compound, space group, case, experiment, functional, remark, result
MgAgAs-type ErPtSb(311) slab, -, "Pt-terminated, with Sb beneath, from the bulk band edges", -, DFT (r2SCAN), 4f levels left out, E_vac − E_CBM 4.12 eV
ordered KTa0.75Nb0.25O3, "Im-3m, No. 229", -, -, r2SCAN+D3(BJ), without LO-TO splitting, maximum zone-center phonon frequency (no LO-TO splitting) 901 cm⁻¹
Rb2SnCl4F2, "C2/m, No. 12", -, -, r2SCAN+rVV10, -, ΔE_hull 34 meV per atom; cohesion energy 3.56 eV/atom; theoretical density 3.56 g/cm^3; formation energy with SOC -2.203 eV/atom
Sr3Pd2P4, "C2/m, No. 12", -, -, DFT (r2SCAN), -, superconducting energy gap 0.60 meV; relative variation of the superconducting energy gap Δ 140 %; λ_L 79 nm; coherence length in the superconducting state 100 nm; electronic heat capacity coefficient renormalised by electron-phonon coupling 13 mJ/(K² mol of formula units); total DOS at the Fermi level (both spins) 0.36 per eV per atom
Rb2CuTaSe4, "Fddd, No. 70", -, volume = 31.01 Å³/atom (diffraction), r2SCAN+rVV10, -, volume per atom 30.3 Å^3/atom
MoO2Te, "P-1, No. 2", -, -, r2SCAN+U, -, Bader volume averaged over Mo sites 13.0 Å³; Bader volume averaged over O sites 11.9 Å³; Bader volume averaged over Te sites 24.7 Å³
La2Hf2O7 (110)/Sb2Te3 (0001) interface, -, -, -, r2SCAN+rVV10 with HSE06 band edges, -, valence-band offset (La2Hf2O7 minus Sb2Te3) -1.88 eV; conduction-band offset (La2Hf2O7 minus Sb2Te3) 3.82 eV
anatase titanium(IV) oxide, -, -, -, MS1, -, relative energy E_rel (reference: Pbcn structure) -22.76 meV per atom
SrGa2As2, "P2/m, No. 10", -, -, DFT (r2SCAN), -, magnetic moment 0.00 μ_B/atom
Dion–Jacobson layered perovskite rubidium calcium niobate, -, -, -, DFT (r2SCAN), -, ΔE_hull 46 meV per atom; cohesion energy 6.30 eV/atom; theoretical density 4.37 g/cm^3
ordered Mo2Ga0.5Al0.5C, "P-6m2, No. 187", -, -, DFT (r2SCAN), -, PDOS(E_F) of molybdenum 4d orbitals per eV per atom of Mo 0.85; PDOS(E_F) of gallium 4s orbitals per eV per atom of Ga 0.15; PDOS(E_F) of gallium 4p orbitals per eV per atom of Ga 0.17; PDOS(E_F) of aluminum 3p orbitals per eV per atom of Al 0.16; PDOS(E_F) of carbon 2p orbitals per eV per atom of C 0.13
lithium tetrachlorogallate(100) slab, "P2_1/c, No. 14", "Cl-terminated, with Li beneath, from the bulk band edges", -, DFT (r2SCAN), -, E_vac − E_VBM 8.19 eV